First-principles data

crystal  space group  system  experiment  functional  mean atomic volume [A^3/atom]
C6H5I2N  No. 19  +2% (010) biaxial strain  unstrained C6H5I2N (P212121): volume 14.58 Å³/atom (200 K, diffraction)  rVV10  14.3
C16H32CoN2O16P4  No. 2  -  -  r2SCAN+rVV10  9.4
W2NbMo5  C2/m  -  -  DFT-r2SCAN  16.0
beta-SrCN2  R-3m  -  volume 17.12 Å³/atom (293 K, diffraction)  PET-OMat-S (machine-learned potential)  17.7